AgInTeSe in I2<sub>1</sub>2<sub>1</sub>2<sub>1</sub>, #24 was studied in r2SCAN with spin–orbit coupling (remark: The undoped crystal's own electrons and holes change the coefficient by 10 μV/K or more up to 10¹⁸ per cm³ at 600 K and up to 10¹⁹ at 900 K, and the second set's often at heavier doping and lower temperature too. Those values, of which some even have their sign reversed, hang on the gap, and on giving electrons and holes the same relaxation time. r2SCAN usually makes a gap too narrow. HSE06 gives these bands a gap of 0.81 eV), where its intrinsic Seebeck coefficient at 300 K with DOS scattering equals -609 μV/K, its intrinsic Seebeck coefficient at 600 K with DOS scattering equals -292 μV/K and its intrinsic Seebeck coefficient at 900 K with DOS scattering equals -188 μV/K.
ruthenium iridium oxide (RuIr<sub>2</sub>O<sub>7</sub>) in P2<sub>1</sub>/c, #14 was studied in r2SCAN+rVV10, where its theoretical density equals 9.02 g/cm³, its energy above the convex hull of competing phases equals 34 meV atom⁻¹, its atomization energy per atom equals 5.13 eV per atom and its DOS(E<sub>F</sub>) equals 0.32 per eV per atom.
Electrons as charge carriers in ZrSe<sub>2</sub>S in P2<sub>1</sub>/m, #11 was studied in HSE06 with spin–orbit coupling, where its thermopower S with 1e+18 carriers/cm³ at 300 K equals -508 μV/K, its thermopower S with 1e+19 carriers/cm³ at 300 K equals -314 μV/K, its thermopower S with 1e+20 carriers/cm³ at 300 K equals -144 μV/K and its thermopower S with 1e+21 carriers/cm³ at 300 K equals -45 μV/K.
Within OFR2, Y4Al2O in I4/mmm (on the lattice of Y4In2O) (remark: doubtful: the average over energy may be far from the value at the Fermi level itself, and can even change the other way) is found to have a density of electronic states g(E) within roughly 0.2 eV on either side of the Fermi level of 0.493 states/eV per atom.
K<sub>2</sub>ScBO<sub>4</sub> in I-4, #82 was studied in GGA-PBEsol, where its electron effective mass equals 0.49 mₑ.
Within r²SCAN, the Hf-Ga-Al compound Hf<sub>2</sub>GaAl in Amm2, #38 is found to have a ΔE<sub>f</sub> of -0.51 eV per atom.
Within r²SCAN, titanium tantalum nitride (Ti<sub>3</sub>TaN<sub>2</sub>) in Cmcm, #63 is found to have a theoretical density of 7.76 g/cm³.
Within rev-vdW-DF2, boron monosulfide in P-3c1, #165 is found to have an interlayer sliding barrier of 0.07 meV/Å² and a sliding energy barrier (higher value if there are two interlayer gaps) of 0.07 meV/Å².
Within r²SCAN, the Ca-La-Zn compound Ca<sub>3</sub>LaZn<sub>8</sub> in P3m1, #156 is found to have an optical reflectivity R at 450 nm of 67 %, an optical reflectivity R at 550 nm of 67 %, an optical reflectivity R at 633 nm of 70 % and an optical reflectivity R at 650 nm of 70 %.
barium magnesium vanadium fluoride (BaMgVF<sub>7</sub>) in P2<sub>1</sub>/c, #14 was studied in r2SCAN+U, where its spontaneous magnetization equals 0.18 T.
the Mg-Rh-Pt compound MgRhPt<sub>2</sub> in P4/mmm, #123 was studied in r²SCAN, where its Fermi-level DOS including spin-orbit effects equals 0.65 per eV per atom and its SOC-corrected cohesive energy equals 4.81 eV per atom.
the Mg-In-Sn compound Mg<sub>4</sub>In<sub>5</sub>Sn in P4/mmm, #123 was studied in r²SCAN, where its L* value equals 95, its CIELAB a* equals 1, its CIE 1976 b* coordinate equals 2 and its chroma (C*<sub>ab</sub>) equals 2.
Within r2SCAN with HSE06 band edges, the O vacancy (V<sub>O</sub>) in lithium orthoantimonate in P2/c, #13 (Wyckoff site 4g, x = 0.26, y = 0.14, z = 0.02) (remark: further charges may be stable) is found to have a number of unpaired spins in charge state +2 of 0.00, a number of unpaired spins in charge state +1 of 1 and a number of unpaired spins in charge state 0 of 0.00.
Experiment gives Pt2Si (I4/mmm) a = 3.933, c = 5.91 Å and a density of 16.268 g/cm³ (X-ray). tetragonal diplatinum silicide was studied in r²SCAN, where its a equals 3.942 Å, its lattice parameter c equals 5.961 Å, its theoretical density equals 14.99 g/cm³, its ⟨d<sub>NN</sub>⟩ equals 2.471 Å and its Pt–neighbour distance averaged over the 10 closest atoms equals 2.700 Å.
Within r2SCAN+rVV10, the Mössbauer hyperfine parameters of 121Sb in indium aluminum antimonide (In<sub>2</sub>AlSb<sub>3</sub>) in I-4m2, #119 is found to have an average isomer shift relative to InSb of 0.81 mm/s.
Within r²SCAN, silver scandium fluoride (Ag<sub>7</sub>ScF<sub>12</sub>) in R-3, #148 is found to have an average self-force constant of Ag of 86 N/m, an average self-force constant of Sc of 269 N/m and an average self-force constant of F of 62 N/m.